With PBEsol, we obtain for trigonal Al2NbZr3C2 (P3m1, #156) a formation enthalpy of -0.68 eV/atom. Calculations on CrCo3Ni (Cm) with mBEEF (remark: doubtful: it includes the strain energy of another functional's geometry) yield a formation enthalpy of 0.14 eV/atom. With MS-B86bl, we obtain for MgGe2 (I4/mmm) a formation enthalpy of 0.02 eV/atom. Calculations on blossite (V2Cu2O7) with r2SCAN+U yield a formation enthalpy of -1.79 eV/atom. With r2SCAN, we obtain for Ca3Al2P4 (C2/c) a formation enthalpy of -1.19 eV/atom. Calculations on orthorhombic CdTl2Br4 (Pbam, #55) with r2SCAN+rVV10 yield a formation enthalpy of -0.99 eV/atom. With r2SCAN, we obtain for orthorhombic Yb4Ge3O9F6 (Cmcm, #63) a formation enthalpy of -3.09 eV/atom. With r2SCAN+rVV10, we obtain for B2 IrZr a formation enthalpy of -0.83 eV/atom. With r2SCAN, we obtain for monoclinic Al3Rh2Ca2 (C2/m, #12) a formation enthalpy of -0.75 eV/atom. With r2SCAN+rVV10, we obtain for orthorhombic C6H8N2NiO4S (Cmcm, #63) a formation enthalpy of -0.51 eV/atom. With r2SCAN+rVV10, we obtain for monoclinic Al2Se3 (Cc, #9) a formation enthalpy of -0.99 eV/atom. Experimentally, it has a formation enthalpy of -566.8 kJ/mol (powder, 298 K, tabulated standard enthalpy of formation). Calculations on tetragonal ZnNiV2Ti2 (I-4m2, #119) with LDA (remark: doubtful: it includes the strain energy of another functional's geometry) yield a formation enthalpy of -0.06 eV/atom. With r2SCAN, we obtain for hexagonal InCuTi4N2 (P-6m2, #187) a formation enthalpy of -1.09 eV/atom. Calculations on covellite CuS with vdW-DF3-opt2 yield a formation enthalpy of -0.25 eV/atom. Experiment gives it a formation enthalpy of -53.1 kJ/mol (covellite, 298.15 K). With r2SCAN, we obtain for cubic PtZrSi (F-43m, #216) a formation enthalpy of -1.14 eV/atom. Calculations on Nb2Cu3Ag (P-6m2) with HSE06 yield a formation enthalpy of 0.13 eV/atom. With HSE06+D3(BJ), we obtain for monoclinic TaZrHfTe4Se2 (Cm, #8) a formation enthalpy of -0.96 eV/atom. With r2SCAN, we obtain for tetragonal Ag4ScLa3 (P4/mmm, #123) a formation enthalpy of -0.24 eV/atom. With r2SCAN+rVV10, we obtain for Ag2ScSbO5 (P-1) a formation enthalpy of -1.73 eV/atom. Calculations on rhombohedral Bi2Se2S (R3m, #160) with r2SCAN+rVV10 yield a formation enthalpy of -0.42 eV/atom. With r2SCAN+rVV10, we obtain for tetragonal CoMnAsF (P4/nmm, #129) a formation enthalpy of -1.19 eV/atom. Calculations on hexagonal BeLiAs (P-6m2, #187) with r2SCAN+D3(BJ) yield a formation enthalpy of 0.22 eV/atom. With SCAN, we obtain for W4Ni3 (P6/mmm) (remark: doubtful: it includes the strain energy of another functional's geometry) a formation enthalpy of 0.11 eV/atom. With r2SCAN, we obtain for LiPr4Ge4 (Pnma) a formation enthalpy of -0.90 eV/atom.